Computed values

Q: What does r2SCAN give for HfSnO4 (space group Cmmm)?
A: The mean atomic volume is 12.3 Å3/atom.

Q: What does r2SCAN give for V3P5 (space group Cm)?
A: The mean atomic volume is 13.4 Å3/atom.

Q: What does r2SCAN give for TaIrPd2 (space group Amm2)?
A: The mean atomic volume is 15.1 Å3/atom.

Q: What does r2SCAN+rVV10 give for ordered Mg0.5Hg0.5Se (space group Pna2_1)?
A: The mean atomic volume is 27.5 Å3/atom.

Q: What does OFR2 give for ScPd (space group Cmmm)?
A: The mean atomic volume is 17.6 Å3/atom.
In experiments on ScPd (Pm-3m), the volume is 17.69 Å³/atom (diffraction).

Q: What does r2SCAN give for TaNbAsN (space group Cm)?
A: The mean atomic volume is 14.0 Å3/atom.

Q: What does PET-MAD-S 1.6 (machine-learned potential) give for La2PdGe (space group Amm2)?
A: The mean atomic volume is 26.7 Å3/atom.

Q: What does r2SCAN give for PtPdHgIn (space group Pmmm) (4 GPa)?
A: The mean atomic volume is 17.2 Å3/atom.

Task: estimate the r2SCAN result for V3RhC (space group C2/m).
Answer: mean atomic volume 12.1 Å3/atom

Task: estimate the PBEsol result for delta-niobium nitride.
Answer: mean atomic volume 10.5 Å3/atom
In the lab, NbN (Fm-3m) shows a volume of 10.47 Å³/atom (diffraction).

Q: What does r2SCAN+rVV10 give for C15H18Br3ClO3 (space group C2)?
A: The mean atomic volume is 10.8 Å3/atom.

Task: estimate the PET-OMat-S (machine-learned potential) result for VCoSi (space group P6_3/mmc).
Answer: mean atomic volume 11.8 Å3/atom
Experiment gives VCoSi (Pnma) a volume of 12.23 Å³/atom (293 K, diffraction).

Task: estimate the r2SCAN result for Pu2O2Te (space group I4/mmm).
Answer: mean atomic volume 20.3 Å3/atom

Task: estimate the PET-OMat-S (machine-learned potential) result for BaSr2ZrAl2O9 (space group P-3m1) (ε_biax = +1% in the (0001) plane).
Answer: mean atomic volume 12.8 Å3/atom

Task: estimate the PET-OMAD-S+D3(BJ) (machine-learned potential) result for Ta2O5 (tantalum pentoxide) (space group Pbam) (-1% [100] uniaxial strain).
Answer: mean atomic volume 16.6 Å3/atom
In the lab, unstrained Ta2O5 (Pmmm) shows a volume of 12.73 Å³/atom (diffraction).

Task: estimate the r2SCAN result for MnNi3Co2 (space group Amm2) (remark: doubtful).
Answer: mean atomic volume 11.1 Å3/atom

Task: estimate the PET-OMat-S (machine-learned potential) result for Sc2MnCuSi4 (space group Amm2).
Answer: mean atomic volume 15.5 Å3/atom

Task: estimate the r2SCAN result for MgPt2Ga2 (space group Pmmn).
Answer: mean atomic volume 16.7 Å3/atom

Q: What does r2SCAN give for FeCu2Al7 (space group P4/mnc)?
A: The mean atomic volume is 14.4 Å3/atom.
Measurements on it find a volume of 14.92 Å³/atom (diffraction).

Task: estimate the HSE06 result for Ta3Ag2 (space group Fmmm).
Answer: mean atomic volume 17.6 Å3/atom

Q: What does r2SCAN+rVV10 give for Na3HI2 (space group Immm) (spin-unpolarized)?
A: The mean atomic volume is 27.2 Å3/atom.

Q: What does r2SCAN+U give for Ce2AcUO8 (space group Pmmm)?
A: The mean atomic volume is 14.1 Å3/atom.

Q: What does r2SCAN give for Tl4ZrTe4 (space group C2/m)?
A: The mean atomic volume is 34.8 Å3/atom.

Task: estimate the r2SCAN result for Al2NP (space group Pmc2_1) (8 GPa).
Answer: mean atomic volume 13.9 Å3/atom

Task: estimate the r2SCAN result for Sc4ZrAl2 (space group R-3m).
Answer: mean atomic volume 21.7 Å3/atom

Q: What does r2SCAN give for Zr4Ru2In5 (space group P2/m)?
A: The mean atomic volume is 21.2 Å3/atom.

Task: estimate the PBEsol result for Cu2InAlS2TeSe (space group P1).
Answer: mean atomic volume 22.2 Å3/atom

Task: estimate the r2SCAN+D3(BJ) result for alpha-N (space group Pa-3) (at 1 GPa) (remark: doubtful: two programs disagree under rVV10).
Answer: mean atomic volume 17.8 Å3/atom

Task: estimate the r2SCAN result for TaRuRhGa (space group I-4m2).
Answer: mean atomic volume 14.7 Å3/atom

Q: What does PBEsol give for LaTi2Ga4 (space group I4/mmm)?
A: The mean atomic volume is 18.1 Å3/atom.

Task: estimate the r2SCAN result for Ge3HfO8 (space group C2/m).
Answer: mean atomic volume 10.1 Å3/atom

Q: What does PBEsol give for Cs2LiRhCl6 (space group P-3m1)?
A: The mean atomic volume is 26.4 Å3/atom.